Computed values

compound, symmetry, case, theory, remark, result, lab value
KTaSeF₄, Cc, -, r2SCAN+rVV10, -, E_form -2.87 eV atom⁻¹, -
B1 KBr, -, -, GGA-PBE, -, Hill shear modulus 7.51 GPa; VRH-averaged elastic modulus E 19.02 GPa; elastic stiffness c11 30.51 GPa; elastic stiffness c12 5.06 GPa; elastic stiffness c44 5.20 GPa, "shear modulus = 7.2 GPa (rocksalt), Young's modulus = 26.9 GPa (cubic, single crystal), C11 = 34.68 GPa (cubic, single crystal, 298 K), C12 = 5.81 GPa (300 K), C44 = 5.1 GPa (cubic, single crystal, 298 K)"
beta-HfNBr, -, "free-standing 2D crystal, 3-layer stack", PET-OMat-S+D3(BJ) (machine-learned potential), -, energy of cleavage 0.32 J m-2, -
RbTl₃Te₄, I422, -, r2SCAN+rVV10, -, B0 23 GPa, -
(110)-oriented AlSb surface, -, 10.9 Å thin film, TPSS, doubtful: it includes the strain energy of another functional's geometry, γ_surf 0.56 J m-2, -
MoCu, P4/mmm, -, GGA-PBE, -, average volume per atom 13.8 A^3/atom, -
Li13Cu4Cl9, Cmmm, -, rev-vdW-DF2, -, net magnetic moment μ 0.00 μ_B/atom, -
Cs2MnF6, Fm-3m, -, r2SCAN+rVV10, the magnetic order is undecided, net magnetic moment μ 0.33 μ_B/atom, -
cubic ReO₃, -, external pressure of 20 GPa, GGA-PBEsol, -, average vF 9.350 10⁵ m/s; isotropically averaged Drude plasma energy 6.144 eV; mean ρ0 × λ over crystal directions 12.47 10⁻¹⁶ Ω m², "ReO3 (Pm-3m): plasma energy = 5.5 eV (by Drude analysis of optical data, on a bulk sample)"
Li₃Sn₂Cl₇, P1, -, r2SCAN+rVV10, -, frequency of the lowest-lying optic mode at the zone centre 25 cm-1; highest zone-centre phonon wavenumber with the longitudinal-optical (LO) correction 413 cm-1; average frequency of the IR-active modes 51 cm-1, -
Ti₃W₄, Fmmm, -, EAM (force field), -, B0 188 GPa, -
Na₂Mg₃C₆Cl₈, C2/m, -, r2SCAN+rVV10, -, B0 47 GPa, -
CuH, P6₃mc, -, "Boltzmann transport at a constant relaxation time (r2SCAN's bands fitted to HSE06's, with spin-orbit coupling)", -, "conductivity mass for p-type doping of 10²¹ cm⁻³ at 600 K 0.49 m_0; S (p-type, 10²¹ cm⁻³, 600 K, constant τ) 104 μV/K; thermoelectric power factor (PF) anisotropy ratio, best/worst axis, with electron doping optimized for the best axis (T = 600 K) 9.6; ratio of the maximum p-type power factor along the best axis to the worst-axis power factor at the same carrier concentration and 600 K 1.7; Nv*K* (n-type, n = 10²¹ cm⁻³, T = 600 K) 4.3; Nv*K* (p = 10²¹ cm⁻³, T = 600 K) 7.7", -
KNi2O4, R-3m, -, r2SCAN+U, -, net magnetic moment μ 0.00 μ_B/atom, -
SrCoOSe, P6₃mc, -, r2SCAN+rVV10, -, E_form -1.77 eV atom⁻¹, -
(010)-oriented GeSi₂C₂Sn surface, Cm, 6.9 Å thin film, r2SCAN+rVV10, doubtful: it includes the strain energy of another functional's geometry, γ_surf 1.52 J m-2, -